DFT results

compound & symmetry & functional & volume per atom [Å^3/atom] & expt. \\
\hline
cubic VPd$_3$ & Pm-3m, No. 221 & PET-OMat-S (machine-learned potential) & 15 & VPd3 (I4/mmm): volume = 14.34 Å³/atom (diffraction) \\
orthorhombic Al$_4$P$_3$As & Amm2, No. 38 & GFN1-xTB (tight binding) & 21 & - \\
tetragonal CaMgPd$_2$Zn & I-4m2, No. 119 & PET-MAD-S 1.6 (machine-learned potential) & 20 & - \\
InGa2AlP4 & R3m & GFN1-xTB (tight binding) & 23 & - \\